DFT results

We ran HSE06 on cubic WZnSrBaO6 (#216) and found that its calculated bandgap energy is 4.59 eV. In the lab, WZnSrBaO6 (Fm-3m) shows a band gap of 3.5 eV (powder, 295 K, diffuse reflectance). When triclinic C13H16FN5O2S2 (#2) is calculated with r²SCAN+rVV10, the heat of formation is -0.16 eV atom⁻¹. When MnSb4SeS6 (C2/m) is calculated with r²SCAN+rVV10, the Mn-site V_zz is -6.17 ×10²¹ V/m², the asymmetry parameter η of the Mn EFG tensor is 0.04, the absolute value of the nuclear quadrupole coupling constant of manganese is 49.3 MHz, the highest Mn NQR frequency is 14.8 MHz, the Se-site V_zz is -31.5 ×10²¹ V/m² and the asymmetry parameter η of the Se EFG tensor is 0.15. We ran r²SCAN with HSE06 band edges on a Te-on-Ga antisite defect (Te_Ga) in trigonal GaBiTeO6 (#149) (in the growth that favours it most) (remark: further charges may be stable) and found that its formation energy with the Fermi level at midgap is 1.80 eV. When Hg4Si3GeSe4 (Cm) is calculated with PBEsol, the average distance from Ge to its 3 nearest neighbors is 2.627 Å and the average distance from Si to its 3 nearest neighbors is 2.491 Å. We ran rev-vdW-DF2 on tetragonal Mo5Hf (#123) and found that its mean density of states in a window of roughly ±0.2 eV centred on E_F is 0.543 states/eV per atom. We ran r²SCAN+rVV10 on triclinic C18H15ClN2 (#2) and found that its hull distance is 214 meV per atom, its E_coh is 5.15 eV atom⁻¹ and its mass per unit volume is 1.38 g/cc. When orthorhombic Sn3AlIn2Ni6 (#25) is calculated with r2SCAN, the unscreened free-carrier plasma energy ħω_p is 4.63 eV, the smallest principal Drude plasma energy ħω_p is 3.23 eV, the lowest plasmon energy is 13.78 eV, the quasi-static Q_LSPR (−ε_1/ε_2) at 633 nm is 0.59, the fraction of incident sunlight absorbed by an opaque specimen is 39 % and the daylight transmission at 10 nm thickness is 40 %. When orthorhombic Ni5Ge (#65) is calculated with MACE-MPA-0 (machine-learned potential), the polycrystalline shear modulus in the Voigt-Reuss-Hill approximation is 74.09 GPa, the E_VRH is 196.8 GPa, the ν (Hill average) is 0.328, the longitudinal wave velocity of the polycrystalline aggregate is 5.667 km/s, the isotropic aggregate V_S is 2.865 km/s and the Debye temperature (elastic) is 427.1 K. We ran r2SCAN on hexagonal Rh3Nb (#194) and found that its plasma energy is 5.35 eV, its rms band velocity at the Fermi level is 5.19 ×10⁵ m/s, its ρ_0 × λ is 9.30 ×10⁻¹⁶ Ω m², its ω_p,min is 5.26 eV, its largest principal value of ω_p is 5.54 eV and its ρλ product along the best axis is 8.37 ×10⁻¹⁶ Ω m². When monoclinic W2Y2C3 (#12) is calculated with r2SCAN, the optical reflectivity R at 450 nm is 35 %, the optical reflectivity R at 550 nm is 43 %, the optical reflectivity R at 633 nm is 50 % and the optical reflectivity R at 650 nm is 51 %. We ran PET-OMat-S (machine-learned potential) on tetragonal Zn2Au3Ti (#123) and found that its heat of formation is -0.31 eV atom⁻¹. We ran HSE06 + SOC on tetragonal Ga2Te5 (#87) and found that its thermopower S (undoped, T = 900 K) is -214 uV/K. We ran HSE06 on trigonal NbNaKCl6 (#163) and found that its max abs(m) in Nb atomic spheres is 0.64 μB. We ran r²SCAN+rVV10 on triclinic C12H12F6N4Si (#2) and found that its V/N is 8.9 Å3/atom. Experiment gives it a volume of 9.23 Å³/atom (293 K, diffraction). When hexagonal Al6PdGe2 (#189) is calculated with r2SCAN, the shear modulus μ is 17.9 GPa, the Young's modulus is 50.3 GPa, the Poisson's ratio ν is 0.41, the mass per unit volume is 4.57 g/cc, the bulk modulus is 87.5 GPa and the universal anisotropy index A^U is 3.8. We ran r2SCAN on orthorhombic AlIr2MgLa2 (#72) and found that its unscreened free-carrier plasma energy ħω_p is 3.52 eV, its smallest principal Drude plasma energy ħω_p is 2.05 eV, its lowest plasmon energy is 13.50 eV, its quasi-static Q_LSPR (−ε_1/ε_2) at 633 nm is 0.19, its fraction of incident sunlight absorbed by an opaque specimen is 41 % and its daylight transmission at 10 nm thickness is 28 %. When cubic Ti4P3 (#220) is calculated with r2SCAN, the Ti-site V_zz is 0.98 ×10²¹ V/m², the asymmetry parameter η of the Ti EFG tensor is 0.00, the absolute value of the nuclear quadrupole coupling constant of titanium is 5.84 MHz, the highest Ti NQR frequency is 1.25 MHz, the P-site V_zz is 3.72 ×10²¹ V/m² and the asymmetry parameter η of the P EFG tensor is 0.00. When tetragonal In6LaCa (#123) is calculated with r2SCAN, the real part of the relative permittivity at 633 nm is -23 and the optical dielectric constant (imaginary part, 633 nm) is 20. When monoclinic SnTlCsSe3 (#12) is calculated with r²SCAN+rVV10 shifted to the HSE06 gap, the refractive index extrapolated to infinite wavelength is 2.45, the electronic part of the relative permittivity (ε_el) is 6.03, the RI at 589 nm is 2.75, the birefringence Δn at long wavelengths is 0.231, the refractive-index anisotropy at 589 nm is 0.339 and the optical absorption edge at 1 μm⁻¹ (direct transitions only) is 2.48 eV. We ran HSE06 on Ba2P7I (P21/m) and found that its calculated bandgap energy is 2.31 eV. When tetragonal ZnCdGe2P4 (#82) (at 300 K) is calculated with r2SCAN, the median phonon mean free path for heat conduction is 390 nm, the median group velocity of heat-carrying phonons is 2.8 km/s and the median lifetime of the phonons responsible for heat conduction is 130 ps. We ran r2SCAN on tetragonal Au2CaGe2 (#139) and found that its 3d-projected local density of states at the Fermi level per eV per calcium atom is 0.30, its 5d-projected local density of states at the Fermi level per eV per gold atom is 0.13, its 4s-projected local density of states at the Fermi level per eV per germanium atom is 0.083 and its 4p-projected local density of states at the Fermi level per eV per germanium atom is 0.59. When orthorhombic GeO2 (#40) is calculated with HSE06+BSE, the binding energy of the first direct exciton is 1.256 eV and the index of refraction at 589 nm (excitons included) is 1.691. Measurements on GeO2 (amorphous) find a refractive index of 1.607 (at 589 nm). We ran r²SCAN+rVV10 with HSE06 band edges on Pm-3m Cu3Au(110) on Pbcm CaNb2O4(010) (remark: this method failed a lab check: a barrier's change between two metals on one substrate) and found that its barrier height Φ_Bn is 2.06 eV and its barrier height Φ_Bp is 0.03 eV. When cubic Al6CuTi (#225) is calculated with PET-OMAD-S (machine-learned potential) (remark: without LO-TO splitting), the highest-frequency Γ mode without LO–TO splitting is 368 1/cm. We ran r2SCAN on monoclinic V2CaO6 (#12) (at 300 K) and found that its median v_g (heat carriers, lowest-κ direction) is 2.0 km/s and its τ_median of heat carriers along the axis of smallest κ is 2.2 ps. We ran r2SCAN on monoclinic WVTa3 (#12) and found that its magnitude of the V spin magnetic moment with spin-orbit coupling is 1.38 μB. We ran r2SCAN on tetragonal PbPt8 (#139) and found that its mean density of states in a window of roughly ±0.2 eV centred on E_F is 1.064 states/eV per atom. We ran PBEsol+SOC on rhombohedral AgTi (#166) and found that its mean density of states in a window of roughly ±0.2 eV centred on E_F is 1.298 states/eV per atom and its relative energy E_rel (reference: P4/mmm structure) is 68.07 meV per atom. When SrSiAs2 (I-42d) is calculated with r²SCAN+rVV10, the As-site V_zz is 13.9 ×10²¹ V/m², the asymmetry parameter η of the As EFG tensor is 0.72, the absolute value of the nuclear quadrupole coupling constant of arsenic is 104 MHz and the highest As NQR frequency is 56.5 MHz. When orthorhombic Ga3Sr2 (#63) is calculated with r2SCAN, the elastic constant C44 is 28.5 GPa, the elastic constant C55 is 28.7 GPa and the elastic constant C66 is 26.6 GPa.